Simulation summary

crystal, space group, system, experiment, theory, remark, result
BaNiO₃, P6₃mc, +2.4% axial strain in the [11̄00] direction, "unstrained BaNiO3 (P63mc): a = 5.631, c = 4.808 Å (diffraction)", DFT (PBEsol), -, lattice constant c 4.785 Å; ρ_calc 6.167 g/cm^3; average nearest-neighbour interatomic distance 2.051 Å; min. O–1NN distance 1.867 Å; longest center-to-vertex distance in the O coordination polyhedron 1.873 Å; mean ε_trans -0.469 %
C15 NpIr₂, -, -, -, r2SCAN meta-GGA, -, size of the spin moment per neptunium atom with spin-orbit interaction included 3.32 μB; size of the spin moment per iridium atom with spin-orbit interaction included 0.21 μB; net spin moment μS from a spin-orbit calculation 3.26 μB per formula unit
orthorhombic BaCeO₃, Pnma, -, -, HSE06 hybrid DFT, -, total magnetic moment per atom 0.00 Bohr magnetons per atom
Hf₃O₃N₂, Cmcm, "substitutional chromium impurity at the hafnium site, Wyckoff position 8f (0, 0.14, 0.56)", -, r2SCAN with HSE06 band edges, -, "no-phonon line energy for electron trapping by the defect in charge state 0 2.83 eV; lattice reorganization energy λ (e⁻ capture, initial q = 0) 1.01 eV; mean phonon energy ħω for electron capture at q = 0 70 meV; Huang–Rhys factor S (lower bound, electron capture, q = 0) 14.4; classical barrier height Eb for radiationless electron capture at defect charge 0 0.82 eV; Eem (radiative e⁻ capture, initial charge 0) 1.82 eV"
alpha-Si3N4, P31c, interstitial Zn, -, r2SCAN with HSE06 band edges, further charges may be stable, number of unpaired spins in charge state +2 0.00; number of unpaired spins in charge state +1 1; number of unpaired spins in charge state 0 0.00; number of unpaired spins in charge state -2 0.00
MoP2, C2/m, -1.2% uniaxial strain along [001], -, PET-OMat-S (machine-learned potential), -, energy difference ΔE with respect to the unstrained lattice 1.679 meV per atom; σ_uniaxial (tensile > 0) -2.861 GPa
MgPbSi2Sb4, I-4, -, -, TASK, -, theoretical bandgap 0.00 eV
TiRhZn₂, Pmmn, -, -, r2SCAN meta-GGA, -, first-neighbor distance r(Ti–Rh) 2.59 Å; Zn–Zn nearest-neighbor distance 2.61 Å
BaHf₂S₄, P2₁/m, -, -, r2SCAN meta-GGA, -, total magnetic moment per atom 0.00 Bohr magnetons per atom
AuIn₆Ge₂, P6̄2m, -, -, r2SCAN meta-GGA, -, Fermi-level DOS projected onto Au 5d orbitals (per eV per Au atom) 0.079; Fermi-level DOS projected onto In 5s orbitals (per eV per In atom) 0.14; Fermi-level DOS projected onto In 5p orbitals (per eV per In atom) 0.22; Fermi-level DOS projected onto Ge 4s orbitals (per eV per Ge atom) 0.082; Fermi-level DOS projected onto Ge 4p orbitals (per eV per Ge atom) 0.43
Rb3Ba2NpO6, C2/m, -, -, r2SCAN meta-GGA, -, first-neighbor distance r(Np–O) 2.17 Å; first-neighbor distance r(Ba–O) 2.69 Å; first-neighbor distance r(Rb–O) 2.85 Å
ScBi₂Se₂S₂Cl, Cm, -, -, rMS-RPBEl, doubtful: it includes the strain energy of another functional's geometry, ScBi₂S₄Cl–ScBi₂Se₄Cl mixing energy (C2/m endmembers as reference) 3.542 meV per atom
Sr₂BiVO₆, Cmc2₁, p-type carriers, -, HSE06 with spin–orbit coupling, -, maximum S²σ/τ at 300 K 8.9 ×10¹⁰ W/(m K² s); maximum S²σ/τ at 600 K 13 ×10¹⁰ W/(m K² s); maximum S²σ/τ at 900 K 17 ×10¹⁰ W/(m K² s)
Er₂Al₃Si₂, C2/m, -, -, r2SCAN meta-GGA, -, ρλ figure of merit along the worst transport axis 22.1 ×10⁻¹⁶ Ω m²
t-ZrO₂, -, substitutional aluminum impurity at the zirconium site, -, r2SCAN with HSE06 band edges, -, (+/2+) level relative to the valence band maximum 1.13 eV; (+/2+) level's depth below the conduction band minimum 4.58 eV; (-/+) level relative to the valence band maximum 1.43 eV; (-/+) level's depth below the conduction band minimum 4.27 eV
Ag2O3, Fdd2, -, -, r2SCAN+rVV10, -, rigidity modulus 40 GPa; elastic modulus 106 GPa
W2GaGeSi2, Aem2, "(100) surface, slab: large", -, RPBE, -, E_ads(O) from RPBE -0.80 eV
Ba₂La₂MnW₂O₁₂, R3̄m, -, -, r2SCAN+U, -, E_above_hull 41 meV per atom; ρ_calc 7.49 g/cm^3
MoO(SO4), P-1, at 300 K, -, r2SCAN+U, -, median heat-carrier speed in the most thermally conductive direction 4.2 km s⁻¹
C₄H₃N₃, Pc, -, -, r2SCAN+rVV10, -, mean atoms-in-molecules (AIM) charge on C 0.76 e; mean atoms-in-molecules (AIM) charge on H 0.28 e; mean atoms-in-molecules (AIM) charge on N -1.29 e
Mo3GeSi5, I4mm, +1% biaxial strain in the (110) plane, -, optPBE-vdW, -, V/N 14.3 Å³ per atom
MgGa2SiN4, I-42m, -, -, r2SCAN meta-GGA, -, valence band edge slope dE_v/dT at 300 K with fixed lattice parameters 0.21 meV/K; shift of the valence band top due to zero-point vibrations in a fixed cell 167 meV; valence band edge shift at 300 K (fixed lattice) 199 meV
Rb₂Na₃Br₅(010), C2/m, thickness t = 4.5 Å, -, HSE06 hybrid DFT, -, average nearest-neighbour interatomic distance 2.931 Å; slab thickness d between the centres of the outermost atoms 3.346 Å; shortest nearest-neighbor distance 2.806 Å
Y5BTe2, Pbam, -, -, r2SCAN+rVV10, -, net spin moment μS from a spin-orbit calculation 0.99 μB per formula unit
YIn₂Bi, P4/mmm, -, -, r2SCAN+rVV10, -, ρλ figure of merit along the worst transport axis 12.5 ×10⁻¹⁶ Ω m²
Mg2Au3Zn, P4/mmm, -, -, r2SCAN meta-GGA, -, magnitude of the Zn quadrupole coupling constant 0.794 MHz; frequency of the uppermost Zn NQR line 0.238 MHz
Ca2CrN3, P-1, holes, -, r2SCAN with spin–orbit coupling, "The undoped crystal's own electrons and holes change the coefficient by 10 μV/K or more up to 10¹⁹ per cm³ at 900 K, and the second set's often at heavier doping and lower temperature too. Those values, of which some even have their sign reversed, hang on the gap, and on giving electrons and holes the same relaxation time. r2SCAN usually makes a gap too narrow. HSE06 gives these bands a gap of 2.04 eV", maximum S²σ/τ at 300 K 13 ×10¹⁰ W/(m K² s); maximum S²σ/τ at 600 K 16 ×10¹⁰ W/(m K² s); maximum S²σ/τ at 900 K 14 ×10¹⁰ W/(m K² s)
La₂YAg₂, P4/mbm, -, -, r2SCAN meta-GGA, -, average volume of lanthanum atoms by Bader partitioning 26.8 Å3; average volume of yttrium atoms by Bader partitioning 27.6 Å3; average volume of silver atoms by Bader partitioning 32.4 Å3
Zn₂Si₂As₃P, C2, -, -, r2SCAN+D4, -, bulk modulus K 83 GPa
Ca₂La₃Ru, Immm, -, -, r2SCAN meta-GGA, -, reflectivity at 450 nm 46 %; reflectivity at 550 nm 53 %; reflectivity at 633 nm 59 %; reflectivity at 650 nm 59 %
SbS, Pbcn, -, -, r2SCAN+D4, -, energy cost of exfoliation per unit area (ΔE_exf) 26.1 meV Å⁻²; non-dispersion part of the exfoliation energy 13.44 meV Å⁻²
Rb₂CdPbTe₄, I4̄2m, -, -, WC, doubtful: it includes the strain energy of another functional's geometry, formation energy -0.54 eV atom⁻¹